Crystal; Symmetry; measured; Functional; P_sp [μC/cm2]; Ferroelectric switching barrier (upper bound) [meV per atom]; Upper limit on the depth of the polar energy well [meV per atom]; Upper bound on the ideal switching field [MV/cm]; Excess energy of the non-polar reference phase over the polar crystal [meV per atom]
monoclinic Bi₄O₁₂Ti₃; #9; Bi4O12Ti3 (Pc): electric polarisation = 50 μC/cm² (on a single crystal); r2SCAN meta-GGA; 64.4; 16.6; 6.3; 12.5; 6.3